formula & symmetry & system & functional & remark & volume [Å³/atom] & measured \\
\hline
orthorhombic K1 O10 V4 & Cmcm & - & r²SCAN+U & - & 13.3 & volume = 13.26 Å³/atom (diffraction) \\
tetragonal Au1 Cu7 & P4/mmm & - & r²SCAN+rVV10 & - & 12.1 & - \\
orthorhombic Al1 Co2 Y1 Zr1 & Imm2 & - & PET-OMat-S (machine-learned potential) & - & 17.2 & - \\
Ba3GaAlSn2 & Imm2 & - & PET-MAD-S 1.6 (machine-learned potential) & - & 35.5 & - \\
orthorhombic MnSiN2 (manganese silicon nitride) & Pmc2_1 & - & r²SCAN & - & 10.6 & MnSiN2 (Pna21): volume = 10.89 Å³/atom (diffraction) \\
antiperovskite Mg3SbN & - & - & r²SCANh & - & 16.3 & - \\
Ti3IrRhIn3 & P-6 & - & HSE06 & - & 17.5 & - \\
triclinic C20H32O2Si4 & P-1 & - & r²SCAN+rVV10 & - & 9.5 & - \\
tetragonal Cd1 Na1 Rb1 Te2 & I-4m2 & - & r²SCAN+rVV10 & - & 34.1 & - \\
triclinic Bi2 Hg1 Sn2 & P-1 & - & MACE-MPA-0 (machine-learned potential) & doubtful: it relaxed to a cell whose proportions differ from the given one's by over 8% & 30.3 & - \\
KTl2VSe4 & I-42m & - & r²SCAN+rVV10 & - & 29.1 & - \\
HfWTiN3 & P-3m1 & - & HSE06 & - & 10.2 & - \\
tetragonal F4 Tl2 V1 & I4/mmm & ε_biax = -3% in the (110) plane & r²SCAN & - & 16.6 & - \\
cubic Ag1 Pd2 Zn1 & Fm-3m & - & HSE06 & - & 15.3 & - \\
tetragonal Ir2 Ti3 W5 & P4/mmm & - & r²SCAN & - & 15.5 & - \\
PaAs & Fm-3m & - & r²SCAN & - & 24.2 & - \\
hexagonal LiB (lithium monoboride) & P6_3/mmc & - & HSE06 & - & 10.7 & - \\
rhombohedral Ag4 Cl5 Cu1 & R3m & - & HSE06 & - & 25.8 & - \\
orthorhombic Cu1 Si1 Ta1 & Imma & - & r²SCAN & - & 13.3 & - \\
orthorhombic Pt1 Rh2 & Pnma & - & r²SCAN & - & 14.2 & - \\
monoclinic Cu2 Pt1 Ti1 & P2_1/m & - & r²SCAN & - & 13.8 & - \\
triclinic Cu1 Li1 N16 Na14 O16 Si16 & P1 & - & r²SCAN & - & 11.4 & - \\
GaAl2(PO4)3 & C2 & - & r²SCAN & - & 12.9 & - \\
rhombohedral Al2 O7 Sb2 Sr1 & R32 & - & r²SCAN & - & 16.1 & - \\